When ZrW2O8 (P213) is measured, the band gap is 4.0 eV. r²SCAN+rVV10 gives ZrW2O8 (P-3m1) (remark: doubtful: it relaxed to a cell whose proportions differ from the given one's by over 8%) a calculated smallest direct gap of 4.063 eV.
r²SCAN+rVV10 shifted to the HSE06 gap gives Sr2BrCl3 (Amm2, orthorhombic) a refractive index at 589 nm (along a) of 1.67, a refractive index at 589 nm (along b) of 1.64 and a refractive index at 589 nm (along c) of 1.66.
GGA-PBEsol predicts that CaPdPb4 (Cmcm, orthorhombic) (fixed CaPdIn4 cell) has a density of states within about 0.4 eV of the Fermi level of 0.412 states/eV per atom.
HSE predicts that a substitutional As atom complexed with Cl at an interstitial site in Si has a binding energy (positive if they attract) (As_Si(+1) + Cl_i(+1) → As_Si–Cl_i(+2)) of -0.33 eV and a binding energy (positive if they attract) (As_Si(+1) + Cl_i(0) + e⁻ → As_Si–Cl_i(0)) of 0.96 eV.
GAM predicts that VCr3Se3S3 (P1) (remark: not the ground state) has a net magnetic moment of 1.1 μB/atom.
r²SCAN gives Sc2Pt2Sn (C2/c, monoclinic) a reflectance (450 nm) of 43 %, a reflectance (550 nm) of 48 %, a reflectance (633 nm) of 53 % and a reflectance (650 nm) of 53 %.
GGA-PBEsol gives the (110) facet of Sc2ZrPd (P4/mmm, tetragonal) (4.6-Å-thick slab) a calculated band gap of 0.0 eV.
r²SCAN+U gives Rb2FeF4 (I4/mmm) a formation energy of -2.8 eV/atom.
r²SCAN + SOC gives electrons in C6H4BaN2O5 (P-1) (remark: The electrons are so heavy that they may hop rather than move in bands, which the calculation assumes) a Seebeck coefficient at 900 K (doping 1e+18 per cm³) of -793 μV/K, a Seebeck coefficient at 900 K (doping 1e+19 per cm³) of -594 μV/K, a Seebeck coefficient at 900 K (doping 1e+20 per cm³) of -396 μV/K and a Seebeck coefficient at 900 K (doping 1e+21 per cm³) of -195 μV/K.
r²SCAN+rVV10 gives HgIBr3 (C2/m, monoclinic) an electrons per atom (filled shells, Hg 5d) of 9.9, a band centre from the Fermi level (filled shells, Hg 5d) of -6.78 eV, an electrons per atom (filled shells, I 5p) of 4.8, a band centre from the Fermi level (filled shells, I 5p) of -2.14 eV, an electrons per atom (filled shells, Br 4p) of 5.4 and a band centre from the Fermi level (filled shells, Br 4p) of -2.65 eV.
HSE gives YMgAl4 (F-43m, cubic) a calculated band gap of 0.0 eV.
r²SCAN with HSE06 band edges predicts that a S-on-Zn antisite in Zn2SeS (R3m, rhombohedral) (3a site at x = 0, y = 0, z = 0, growth conditions giving the lowest defect formation energy) (remark: further charges may be stable) has a formation energy with Fermi level at valence band top (charge +2) of 1.93 eV, a formation energy with Fermi level at valence band top (charge +1) of 2.06 eV, a formation energy with Fermi level at valence band top (charge 0) of 2.60 eV, a formation energy with Fermi level at valence band top (charge -1) of 4.20 eV and a formation energy with Fermi level at valence band top (charge -2) of 5.77 eV.
r²SCAN gives MnRhZnGa (F-43m, cubic) a wavelength (dip in reflectance) of 420 nm and a reflectance (dip in reflectance) of 34 %.
r²SCAN gives GaSi2 (Cmmm, orthorhombic) a density of 3.57 g/cm³, an energy above competing phases of 62 meV/atom, a cohesive energy of 4.00 eV/atom and a states at Fermi level of 0.13 per eV per atom.
GGA-PBEsol predicts that MgHg3S2Se2 (R3m) has an elastic constant C44 of 13.00 GPa, a Poisson's ratio (Hill average) of 0.373, a longitudinal speed of sound in a polycrystal of 3.323 km/s, a transverse speed of sound in a polycrystal of 1.494 km/s and an elastic Debye temperature of 168.6 K.
RPA+ on HSE06's orbitals gives K migration by the interstitial mechanism in Al2O3 (corundum, charge +1) (remark: this method missed its lab check) a migration barrier (within the (0 0 1) plane) of 2.74 eV.
r²SCAN predicts that Ti2Cr3Si (P63/mmc, hexagonal) has a reflectance (450 nm) of 57 %, a reflectance (550 nm) of 63 %, a reflectance (633 nm) of 62 % and a reflectance (650 nm) of 62 %.
r²SCAN gives CoCu6Ga3 (P4/mmm, tetragonal) a density of 8.90 g/cm³, an energy above competing phases of 59 meV/atom, a cohesive energy of 3.72 eV/atom and a states at Fermi level of 0.27 per eV per atom.
optB86b-vdW predicts that TiIrSi (Pnma, orthorhombic) has a density of states within about 0.4 eV of the Fermi level of 0.652 states/eV per atom.
r²SCAN gives ZrRuSi (P-62m, hexagonal) (remark: has imaginary modes) a most imaginary phonon frequency of -86 cm-1 and a highest phonon frequency of 403 cm-1.
r²SCAN + SOC predicts that electrons as charge carriers in ScInF4 (C2/c, monoclinic) has a highest power factor over relaxation time (300 K) of 8.7 ×10¹⁰ W/(m K² s), a highest power factor over relaxation time (600 K) of 21 ×10¹⁰ W/(m K² s) and a highest power factor over relaxation time (900 K) of 31 ×10¹⁰ W/(m K² s).
HSE predicts that CaLa8S12 (Cc, monoclinic) has a calculated band gap of 0.0 eV.
optPBE-vdW predicts that RuCo2Ni (Cm, monoclinic) (at p = 8 GPa) has a density of states within about 0.2 eV of the Fermi level of 1.472 states/eV per atom, a mean Fermi velocity of 2.441 10⁵ m/s, a spin polarisation near the Fermi level of -8.38 % and a largest spin moment on one atom of 1.029 μB.
r²SCAN+U predicts that MnO(SeO4) (C2/c) (remark: without LO-TO splitting) has a highest zone-center phonon frequency of 906 cm-1.